Pt substituting for Cu in CuSiO3 (Pmma) (1 in 6) was studied in HSE06 (remark: not the ground state; doubtful), where its calculated width of the largest electronic gap close to EF equals 3.157 eV. Experimentally, undoped CuSiO3 (dehydrated dioptase, R-3) has a band gap of 3.52 eV (powder, 300 K, UV-VIS reflectance).
Within r2SCAN, Ag4SiO4 (P42/n) is found to have a calculated width of the largest electronic gap close to EF of 0.973 eV and a calculated occupied-unoccupied gap of 0.973 eV.
Within sX-LDA, cubic SrTiO3 (Pm-3m) is found to have a calculated width of the largest electronic gap close to EF of 3.307 eV and a calculated occupied-unoccupied gap of 3.307 eV. When it is measured, the band gap is 3.2 eV (powder, photoelectrochemical photocurrent spectrum).
Within HSE06, selenium at the chlorine position in LiH2OCl (Pmma) (1 of 8 replaced) is found to have a calculated width of the largest electronic gap close to EF of 3.379 eV, a calculated occupied-unoccupied gap of 1.854 eV, a total spin moment per cell of 1 μB and a largest atomic spin magnetic moment of 0.479 μB.
Neutral antisite mercury on the sulfur sublattice (site 1 of 4) in Zn5Hg2S4Se3 (Cm) (42-atom host supercell) was studied in PBE0 (remark: doubtful), where its calculated width of the largest electronic gap close to EF equals 0.727 eV and its calculated occupied-unoccupied gap equals 0.727 eV.
Within r2SCAN, a neutral tellurium-site vacancy (next to 3 Hg and 1 Zn) in ZnHgSeTe (Pm) (24-atom host supercell) is found to have a calculated width of the largest electronic gap close to EF of 0.535 eV and a calculated occupied-unoccupied gap of 0.535 eV.
Within TPSS, neutral interstitial oxygen in Mg3CaO4 (Pmmm) (32-atom host supercell) is found to have a calculated width of the largest electronic gap close to EF of 4.456 eV and a calculated occupied-unoccupied gap of 4.456 eV.
Within HSE06, a neutral Se vacancy (site 3 of 3) in Cd3Hg2Se5 (Cm) (30-atom cell) is found to have a calculated width of the largest electronic gap close to EF of 1.466 eV and a calculated occupied-unoccupied gap of 1.466 eV.